Values from experiment

In the laboratory, V2CoP2H8O14 (I4/m, Z = 2, 296 K, diffraction) shows a unit-cell volume of 541.6 Å³.

In the laboratory, H12C2SO4 (P21/c, 76 atoms per cell, 195 K, diffraction) shows a unit-cell volume of 710.2 Å³.

According to lab measurements, KSrB5O9 (P21/c, Z = 4, 296 K, diffraction) has a unit-cell volume of 757.6 Å³.

According to lab measurements, C21H21ClSn (R3, hexagonal axes, 132 atoms per cell, 298 K, diffraction) has a unit-cell volume of 1471 Å³.

According to lab measurements, LuFe2 (MgCu2 type, Fd-3m, Z = 8) has a unit-cell volume of 375.9 Å³.

In the laboratory, Nd (dhcp, P63/mmc, 4 atoms per cell, 298 K) shows a unit-cell volume of 136.6 Å³.

In the laboratory, RbI (rock-salt, Fm-3m, Z = 4) shows a unit-cell volume of 395.6 Å³.

In the laboratory, Ce2O3 (D5_2 type, P-3m1, Z = 1) shows a unit-cell volume of 79.55 Å³.

In the laboratory, K2SrTa2O7 (I4/mmm, Z = 2, diffraction) shows a unit-cell volume of 346.1 Å³.

In the laboratory, Rb2Ta15O32 (R-3, hexagonal axes, Z = 3, X-ray diffraction) shows a unit-cell volume of 1902 Å³.

According to lab measurements, Ga2Pt (Fm-3m, Z = 4, diffraction) has a unit-cell volume of 206.5 Å³.

In the laboratory, KHCN2 (P212121, Z = 8, diffraction) shows a unit-cell volume of 580.7 Å³.